First-principles data

[PBEsol] WC-type ZrSe: cell volume per atom = 19.4 Å3/atom
[MACE-MPA-0 (machine-learned potential)] Cs2IrClBr5 [I4mm]: cell volume per atom = 36.8 Å3/atom
[SevenNet-0 (machine-learned potential)] Zr2Ti2O [P4/mmm, #123]: cell volume per atom = 16.7 Å3/atom
[PBEsol] ordered RuAl0.75In2.25 [P1, #1]: cell volume per atom = 20.7 Å3/atom
[r2SCAN+rVV10] SnCdCu2Te3S [Cm, #8]: cell volume per atom = 27.3 Å3/atom
[r2SCAN] Sr2Ti6O11N2 [Cm]: cell volume per atom = 12.5 Å3/atom
[HSE06+D3] C3H7PO2 [P-1, #2]: cell volume per atom = 10.7 Å3/atom
[r2SCAN] LiAlO2 [P41212]: cell volume per atom = 10.4 Å3/atom [observed: volume 10.52 Å³/atom (diffraction)]
[HSE06] NbZrSi [P-62m, #189]: cell volume per atom = 17.9 Å3/atom
[r2SCAN+rVV10] Mg4Te3S [P-4m2]: cell volume per atom = 30.2 Å3/atom
[r2SCAN+U] MoNpCa2O6 [P2_1/c, #14]: cell volume per atom = 13.3 Å3/atom
[PBEsol] Ga2CaSi2 [P-3m1, #164]: cell volume per atom = 20.4 Å3/atom
[EAM (force field)] Ni3Pd2Fe2 [C2/m, #12]: cell volume per atom = 12.4 Å3/atom
[r2SCAN] Y8PSe3S4 [R-3m]: cell volume per atom = 22.4 Å3/atom
[r2SCAN+rVV10] C9H7FeO4 [P-1, #2]: cell volume per atom = 9.7 Å3/atom [observed: volume 10.16 Å³/atom (150 K, diffraction)]
[r2SCAN] BaMn2O4 [Pbcm]: cell volume per atom = 13.2 Å3/atom
[PBEsol] FrK2I2Br [Cm]: cell volume per atom = 44.9 Å3/atom
[r2SCAN] TiCaGe3 [P6_3/mmc, #194]: cell volume per atom = 20.0 Å3/atom
[PET-OMat-S (machine-learned potential)] Hg4Cd2S5Se [P3m1, #156]: cell volume per atom = 27.3 Å3/atom
[HSE06] Zr2CaTeO8 [Cmmm, #65], -1.5% biaxial strain parallel to (001): cell volume per atom = 12.5 Å3/atom
[r2SCAN] Cd6PtSr [P4/mmm, #123]: cell volume per atom = 24.8 Å3/atom
[r2SCAN+rVV10] Cu2PdSb2 [P-3m1, #164]: cell volume per atom = 18.3 Å3/atom
[r2SCAN] TaBaO3 [Pm-3m, #221]: cell volume per atom = 13.7 Å3/atom
[r2SCAN] AuCa3N [Pm-3m, #221], -1.2% axial strain in the [001] direction: cell volume per atom = 22.0 Å3/atom [observed: unstrained AuCa3N (Pm-3m): volume 22.42 Å³/atom (diffraction)]